Calculated properties

In the lab, Co2VGa (Fm-3m) shows a formation enthalpy of -113 kJ/mol (at 298 K, by direct synthesis calorimetry). At the revPBE+D3 level, intermetallic Co2VGa (space group Fm-3m) shows a formation energy of -0.36 eV atom⁻¹.

According to r2SCAN, Au5GeSb4 (space group I4/mmm) has a formation energy of 0.03 eV atom⁻¹.

According to rVV10, Cr2CP2 (space group R-3m) has a formation energy of -0.03 eV atom⁻¹.

According to r2SCAN, intermetallic CaNi2Sn (space group Pmma) has a formation energy of -0.33 eV atom⁻¹.

According to r2SCAN, Sr2AlTaO6 (space group R-3) has a formation energy of -3.37 eV atom⁻¹.

At the r2SCAN level, intermetallic Ba5InGa5 (space group P-6m2) shows a formation energy of -0.52 eV atom⁻¹.

According to LDA, In2SSeTe (space group Pm) (remark: doubtful: it includes the strain energy of another functional's geometry) has a formation energy of -0.48 eV atom⁻¹.

At the SCAN level, the yttrium indium telluride YInTe2 (space group R-3m) (remark: doubtful: it includes the strain energy of another functional's geometry) shows a formation energy of -1.09 eV atom⁻¹.

According to r2SCAN, CaScAsO (space group Pmma) has a formation energy of -2.38 eV atom⁻¹.

At the r2SCAN-L level, intermetallic LaLuZrGa2 (space group I-4m2) shows a formation energy of -0.45 eV atom⁻¹.

According to HSE06, EuCa6 (space group R-3) has a formation energy of 0.02 eV atom⁻¹.

According to optB86b-vdW, hexagonal Pd2Ge (space group P-62m) has a formation energy of -0.54 eV atom⁻¹.

According to r2SCAN, the yttrium scandium oxide Y2Sc6O (space group Fm-3m) has a formation energy of -0.59 eV atom⁻¹.

According to PBEsol, the scandium indium nitride Sc6In2N (space group Fm-3m) has a formation energy of -0.82 eV atom⁻¹.

According to r2SCAN, intermetallic Co2Ni4Cu (space group R-3m) has a formation energy of 0.02 eV atom⁻¹.

At the BEEF-vdW level, intermetallic Ni8AgAu (space group P2/m) shows a formation energy of 0.16 eV atom⁻¹.

According to HSE06, Zn7S2Se3Te2 (space group R3m) has a formation energy of -0.78 eV atom⁻¹.

According to r2SCAN+U, the nickel tantalum oxide NiTaO4 (space group I41md) has a formation energy of -2.21 eV atom⁻¹.

According to r2SCAN+rVV10, ZnB4Sb3 (space group P1) has a formation energy of 0.10 eV atom⁻¹.

At the MACE-MPA-0 (machine-learned potential) level, the strontium titanium platinum oxide Sr2TiPtO6 (space group I4/m) shows a formation energy of -2.48 eV atom⁻¹.

According to r2SCAN+rVV10, Y3SbSe6 (space group Cmc21) has a formation energy of -1.65 eV atom⁻¹.

At the r2SCAN level, Fe6GeSi (space group P4/mmm) shows a formation energy of -0.11 eV atom⁻¹.

According to r2SCAN, TaGe2 (space group P6222) has a formation energy of -0.20 eV atom⁻¹.

At the r2SCAN level, the gold plutonium fluoride AuPuF6 (space group P-1) shows a formation energy of -2.77 eV atom⁻¹.